DFT results

tetragonal WCo3PtFe3 [P-4m2] was studied in MACE-MPA-0 (machine-learned potential), where its volume equals 12 Å^3/atom.

Er7Ir2Po2 [Imm2] was studied in DFT (r2SCAN), where its volume equals 27 Å^3/atom.

Within DFT (PBE), orthorhombic Sc3ZrAl2Si4 [Amm2] is found to have a volume of 17 Å^3/atom.

tetragonal BaIr2B2 [I4/mmm] was studied in DFT (PBE), where its volume equals 18 Å^3/atom.

Within PET-MAD-S 1.6 (machine-learned potential), rutile zinc(II) fluoride (at 8 GPa) is found to have a volume of 11 Å^3/atom. Measurements on ZnF2 (P42/mnm) at ambient pressure find a volume of 11.55 Å³/atom (diffraction).

tetragonal Rb2ZnSiS4 [I-4] was studied in r2SCAN+rVV10, where its volume equals 25 Å^3/atom.

Within DFT (PBEsol), NaRh2Ge [Fm-3m] is found to have a volume of 14 Å^3/atom.

Within DFT (PBEsol), zinc-blende InP [F-43m] (at 3 GPa) is found to have a volume of 24 Å^3/atom. When InP (F-43m) at ambient pressure is measured, the volume is 25.27 Å³/atom (diffraction).